First-principles data

Compound, Space group, Case, Method, Remark, Cell volume per atom [Å3/atom], lab value
ordered PbSi0.25Ge0.75, R3m, -, SevenNet-l3i5 (machine-learned potential), doubtful: it relaxed to a cell whose proportions differ from the given one's by over 8%, 32, -
Na2RbSbO4, I-42m, +3% biaxial strain parallel to (001), MACE-MPA-0+D3(BJ) (machine-learned potential), -, 18, -
ordered WS1.5Se0.5, Pm, -, r²SCAN+D3(BJ), -, 19, -
CoCu5, C2/m, -, r2SCAN, -, 11, -
RbScO2, P6_3/mmc, -, optB88-vdW, -, 17, volume 14.63 Å³/atom (diffraction)
BeCdSnPbAs4, I-4, -, TPSS, -, 26, -
Mo3Co3Al2, R32, -, r2SCAN, -, 13, -
AlHg2CuTe4, I-4, -, r²SCAN+rVV10, -, 31, -
Cd2Hg2MgTe5, I-4m2, -, HSEsol, -, 34, -
BaMg4Ga2Pb, P4/mmm, -, vdW-DF3-opt1, -, 26, -
Zn2Mg2S3Se, R3m, -, HSE06, -, 22, -
Ag3Rh3Mo2, Amm2, -, r2SCAN, -, 15, -
MnCaF4, P4/nbm, -, r²SCAN+U, -, 13, -
Ga4As3Bi, P-43m, -, PET-OMat-S+D3(BJ) (machine-learned potential), -, 25, -
Pt3Co3V2, Pmmm, -, r2SCAN, -, 13, -
orthorhombic MgGeN2, Pna21, -, HSE06, -, 12, -
RhTiHf2, P4/mmm, -, r²SCAN-L, -, 18, -
W2CuErO8, P-1, -, r2SCAN, -, 13, -
Ti3Ba2Se8, C2/m, -, PBEsol, -, 27, -
AlGeO3, P-31m, -, PET-MAD-S 1.6 (machine-learned potential), -, 12, -
SnCdS2, C2/m, -, PBEsol, -, 22, -
ordered InSe0.5S0.5, R3m, -, PBEsol+D3, -, 27, -
Hg2Cd2Mg2TeS5, C2, -, PBEsol, -, 26, -
La2LiO2, I4/mmm, -, r2SCAN, -, 24, -